Computed values

Q: What does r2SCAN give for D019 Ti3Ga?
A: The reflectance at a wavelength of 450 nm is 54 %, the reflectance at a wavelength of 550 nm is 57 %, the reflectance at a wavelength of 633 nm is 54 % and the reflectance at a wavelength of 650 nm is 53 %.

Q: What does r2SCAN give for Gd3ScO6 (space group Cmc21)?
A: The phonon cutoff frequency is 685 cm-1, the highest Γ-point LO phonon wavenumber is 671 cm-1, the average phonon frequency is 306 cm-1, the equivalent Debye temperature for the first phonon frequency moment is 587 K, the largest phonon band gap is 0 cm-1 and the zero-point vibrational energy is 56.9 meV per atom.

Task: estimate the r²SCAN+rVV10 result for FeTa2S6 (space group Cm).
Answer: √⟨u²⟩ per Cartesian component for Fe at 0 K 0.038 Å, √⟨u²⟩ per Cartesian component for Ta at 0 K 0.030 Å and √⟨u²⟩ per Cartesian component for S at 0 K 0.046 Å

Task: estimate the r²SCAN+rVV10 result for SnI4 (space group P-43m).
Answer: E_form -0.37 eV atom⁻¹
In the lab, SnI4 (Pa-3) shows a formation enthalpy of -215.3 kJ/mol.

Q: What does optB88-vdW give for NaHg2GaS4 (space group P1)?
A: The calculated band-gap energy is 0.74 eV.

Task: estimate the r²SCAN+U result for K2Co(SeO4)2·2H2O (space group P-1).
Answer: K a-axis RMS displacement at 298 K 0.162 Å, rms vibrational amplitude of K in the b direction at 298 K 0.126 Å, u_rms of K along c at 298 K 0.148 Å, Co a-axis RMS displacement at 298 K 0.092 Å, rms vibrational amplitude of Co in the b direction at 298 K 0.106 Å and u_rms of Co along c at 298 K 0.108 Å

Q: What does r2SCAN give for FrKAu2 (space group Amm2)?
A: The average Bader charge of Fr is 0.72 e, the average Bader charge of K is 0.80 e and the average Bader charge of Au is -0.76 e.

Q: What does r2SCAN give for the Mössbauer signal from 155Gd nuclei in Gd2RuB6 (space group Pbam)?
A: The average Mössbauer isomer shift (IS) referenced to a source in a matrix of SmPd3 is 0.42 mm/s.

Q: What does r²SCAN+U give for RaNi3V2O8(OH)2 (space group R-3m)?
A: The number of electrons in occupied 3d states per Ni atom is 8.2, the VBM-referenced center of mass of the occupied Ni 3d partial DOS is -2.65 eV, the number of electrons in occupied 3d states per V atom is 2.9, the VBM-referenced center of mass of the occupied V 3d partial DOS is -3.78 eV, the number of electrons in occupied 2p states per O atom is 5.0 and the VBM-referenced center of mass of the occupied O 2p partial DOS is -3.12 eV.

Q: What does HSE06 give for Rb3Tl3CrBr8 (space group C2/m)?
A: The size of the largest magnetic moment inside any chromium atomic sphere is 3.61 Bohr magnetons.

Q: What does r2SCAN give for MgTiPd2Al2 (space group P-3m1)?
A: The EFG tensor eigenvalue Vzz for Mg is -1.40 ×10²¹ V/m², the asymmetry parameter of the electric field gradient at Mg is 0.01, the unsigned quadrupole coupling constant (QCC) of Mg is 6.72 MHz, the Mg NQR frequency ν_NQR (highest line) is 2.02 MHz, the EFG tensor eigenvalue Vzz for Ti is -2.15 ×10²¹ V/m² and the asymmetry parameter of the electric field gradient at Ti is 0.07.

Task: estimate the r2SCAN result for Mg6Ag5 (space group Immm).
Answer: ρλ along the worst axis 14.6 ×10⁻¹⁶ Ω m²

Task: estimate the HSE06 result for the (In_Hf + Lu_Hf) complex in m-HfO2 (remark: the host may rearrange around In_Hf–Lu_Hf(0); the host may rearrange around In_Hf(+1)).
Answer: pairing energy (Fermi level at the host's own trapped hole's level, positive if bound) 0.94 eV

Task: estimate the HSE06+D3(BJ) result for C7H5Cl2NO2 (space group P-1).
Answer: calculated band-gap energy 3.73 eV

Task: estimate the r2SCAN result for Pd6CuAl2 (space group P42/mnm).
Answer: calculated band-gap energy 0.00 eV

Task: estimate the LAK result for Ce2HfO6 (space group P-3m1) (uniaxial strain ε = -1% along [0001]).
Answer: V/N 12.8 A^3/atom

Task: estimate the r²SCAN+rVV10 result for Ba2YInS5 (space group Cmc21).
Answer: √⟨u²⟩ per Cartesian component for Ba at 298 K 0.101 Å, √⟨u²⟩ per Cartesian component for Y at 298 K 0.093 Å, √⟨u²⟩ per Cartesian component for In at 298 K 0.112 Å and √⟨u²⟩ per Cartesian component for S at 298 K 0.102 Å

Q: What does r²SCAN+rVV10 with HSE06 band edges give for a F_Se center in Ag2In2Se3S (space group C2) (Wyckoff position 2a (0, 0.76, 0))?
A: The ε(+1/0) − Ev is 1.15 eV and the Ec − ε(+1/0) is 0.01 eV.

Q: What does HSE06 give for Pb2FePuO8 (space group Cmmm)?
A: The calculated min. direct gap is 2.55 eV.

Q: What does r2SCAN give for SrCoPH (space group P4/nmm)?
A: The E_form is -0.80 eV atom⁻¹.

Task: estimate the r2SCAN result for Ca2Pt5Ge3 (space group Ibam).
Answer: Pt–Ge nearest-neighbor distance 2.40 Å and Ca–Pt nearest-neighbor distance 3.13 Å

Q: What does MACE-MPA-0 (machine-learned potential) give for Mg2CdZnSe4 (space group Amm2)?
A: The E_form is -0.95 eV atom⁻¹.

Q: What does r2SCAN give for ordered Mg0.5Hg0.5S (space group P-4m2)?
A: The clamped-ion permittivity ε∞ computed with the r2SCAN functional is 5.64.

Task: estimate the PBEsol result for Lu2YAlO6 (space group R-3) (on the lattice of La2YAlO6).
Answer: lowest zone-center optical phonon frequency (negative if imaginary) 121.9 cm-1

Q: What does HSE06 give for Y2Ag3BiS6 (space group C2/m)?
A: The calculated min. direct gap is 2.33 eV, the calculated electronic band gap Eg with SOC included is 1.54 eV and the calculated direct gap Eg,dir with spin-orbit coupling included is 1.93 eV.

Q: What does r2SCAN give for ZrNbAu (space group P4/nmm)?
A: The Zr 4d projected DOS at the Fermi level (states/eV per Zr atom) is 0.90, the Nb 4d projected DOS at the Fermi level (states/eV per Nb atom) is 0.96 and the Au 5d projected DOS at the Fermi level (states/eV per Au atom) is 0.077.

Task: estimate the r²SCAN+U result for LiCo(SO4)F (space group P-1).
Answer: EFG tensor eigenvalue Vzz for Li -0.126 ×10²¹ V/m², asymmetry parameter of the electric field gradient at Li 0.72, unsigned quadrupole coupling constant (QCC) of Li 0.121 MHz, Li NQR frequency ν_NQR (highest line) 0.066 MHz, EFG tensor eigenvalue Vzz for S -1.06 ×10²¹ V/m² and asymmetry parameter of the electric field gradient at S 0.19

Q: What does r²SCAN+U and PBEsol+U give for inverse spinel NiGa2O4 (space group P4122)?
A: The ωLO,max is 713 cm-1.

Q: What does r²SCAN + spin-orbit coupling give for electrons in BaSrMgTeO6 (space group F-43m)?
A: The thermoelectric power at 900 K and a carrier density of 1e+18 cm⁻³ is -516 μV/K, the thermoelectric power at 900 K and a carrier density of 1e+19 cm⁻³ is -320 μV/K and the thermoelectric power at 900 K and a carrier density of 1e+20 cm⁻³ is -142 μV/K.

Q: What does r2SCAN give for Ti6PdGe2 (space group P-62m)?
A: The ρλ along the worst axis is 54.0 ×10⁻¹⁶ Ω m².

Q: What does r²SCAN + spin-orbit coupling give for FeCoNiPt (space group Pmmm)?
A: The MAE/V is 5.44 MJ/m³, the magnetocrystalline anisotropy energy is 0.56 meV per magnetic atom, the μ₀H_K is 9.6 T, the dimensionless magnetic hardness (κ) is 1.83, the theoretical (BH)_max is 404 kJ/m³ and the magnetic polarization J (spin only) is 1.42 T.
Measurements on Fe0.25Co0.25Ni0.25Pt0.25 (alloy, Fm-3m) find a saturation moment per atom of 1.464 μB (magnetization isotherm at 50 K).

Q: What does r²SCAN+U give for Mo4O4(PO4)5 (space group Cc)?
A: The saturation magnetization is 0.024 T.